DFT results

monoclinic silver carbonate, P = 8 GPa; DFT (r2SCAN); cell parameter a: 2.972 Å; unit-cell parameter b: 9.474 Å; c: 4.776 Å; theoretical density: 6.811 g/cm³; average distance from each atom to its closest neighbor: 1.599 Å; shortest O–neighbor distance in the first coordination shell: 1.281 Å; vs observed: Ag2CO3 (P21/m): a = 4.852, b = 9.553, c = 3.255 Å (diffraction structure refinement, on the paper's own axes); Ag2CO3 (P21/m) at ambient pressure: density 6.1 g/cm³